First-principles data

| Formula | Symmetry | System | Functional | Remark | Result | experiment |
|---|---|---|---|---|---|---|
| trigonal Te | - | +0.75% isotropic strain within the (0001) plane | PBEsol+D3 | without LO-TO splitting | highest Γ-point phonon frequency 123 1/cm | unstrained Te (crystalline tellurium (helical chains), P3121): highest zone-centre phonon = 144 cm⁻¹ (Raman spectroscopy) |
| Sc2PtAu | P4/mmm | - | r2SCAN | - | density 10.81 g/cc; decomposition energy ΔEd (compound minus competing phases) 21 meV/atom; cohesive energy (E_coh) 5.36 eV per atom | - |
| HfZrS4 | P2/m | +2% biaxial strain in the (100) plane, other dimensions held | PBE+D3(BJ) | doubtful | one-third of the trace of the high-frequency dielectric tensor 8.931; n∞ (orientational average) 2.988 | - |
| ScNi₂ | Fd3̄m | Lu_Sc, 1-in-8 replacement | SevenNet-0 (machine-learned potential) | - | substitutional energy 0.06 eV | - |